Simulation summary

[r2SCAN] N2Na2Si (Pbcn): optical dielectric constant = 3.44, frequency of the lowest-lying optical mode = 47 cm⁻¹, highest zone-centre phonon wavenumber with the longitudinal-optical (LO) correction = 922 cm⁻¹, Pekar factor 1/ε∞ − 1/ε_0 = 0.221
[r2SCAN] Si4VW (P4/mmm): lowest ω_opt(Γ) (< 0 if imaginary) = 198.9 cm⁻¹
[r2SCAN] Al4MgNi2Sc (Amm2): formation energy = -0.53 eV per atom
[PBE0@PBE] YGaN2 (P-4m2), -2% biaxial strain in the (001) plane: calculated lowest direct band-gap energy E_dir = 3.727 eV
[r2SCAN+rVV10, from the optical spectrum] CaMgC3P (R-3m): conduction-electron plasma energy = 3.76 eV
[r2SCAN+rVV10] Al2As4Ca3 (C2/c): total magnetic moment per atom = 0.00 μB per atom
[r2SCAN] Al, at p = 10 GPa: near-Fermi-level density of states (DOS, window half-width ≈ 0.2 eV) = 0.320 states/eV per atom, Fermi velocity averaged over the Fermi surface = 15.61 10⁵ m/s, free-carrier plasma energy averaged over all directions = 12.42 eV, direction-averaged resistivity scaling figure of merit (ρ0λ) = 5.462 10⁻¹⁶ Ω m² [experimental value: Al (Fm-3m) at ambient pressure: plasma energy 12.5 eV (Drude fit to optical data), product of resistivity and mean free path 7.6 10⁻¹⁶ Ω m² (single crystal, by Fuchs' model, residual resistivity against thickness)]
[PBEsol] LaCuSn (P63/mmc): formation energy = -0.60 eV per atom